crystal & space group & case & functional & result & experiment \\
\hline
La2Pd3ZnSn4 & C222 & Pt substitutional on Pd (5-fold site), 1 in 9 & DFT (PBEsol) & lattice constant a 6.348 Å; lattice constant b 6.358 Å; lattice constant c 10.99 Å; mean distance from the doped site to its 5 nearest neighbours 2.672 Å; change in volume per atom 0.051 % & - \\
Co4PtNi & P6/mmm & - & r2SCAN meta-GGA & lattice constant a 4.045 Å; lattice constant c 4.983 Å; density 11.51 g/cm³; mean distance to the nearest neighbour 2.387 Å; shortest distance between two atoms 2.335 Å & - \\
FeCo2PtNi4 & P4mm & - & r2SCAN meta-GGA & lattice constant a 3.567 Å; lattice constant c 7.181 Å & - \\
Hg3Zn3Se4Te2 & Cm & at 2 GPa & r2SCAN meta-GGA & lattice constant a 15.65 Å; lattice constant b 4.237 Å; lattice constant c 10.14 Å; density 7.023 g/cm³; mean distance to the nearest neighbour 2.520 Å; shortest distance from Zn to its first shell of neighbours 2.424 Å & - \\
hexagonal Ce3Al & - & - & vdW-DF2 & lattice constant a 7.026 Å; lattice constant c 5.554 Å & a = 7.04, c = 5.451 Å (α, hexagonal) \\
C7H4BrNO & P2_1 & - & HSE06+D3 & lattice constant a 3.903 Å; lattice constant b 9.561 Å; lattice constant c 9.108 Å; density 1.959 g/cm³; mean distance to the nearest neighbour 1.231 Å; β of the conventional cell 98.99 ° & a = 3.826, b = 9.615, c = 8.996 Å (single crystal, 100 K, single-crystal diffraction, on the paper's own axes) \\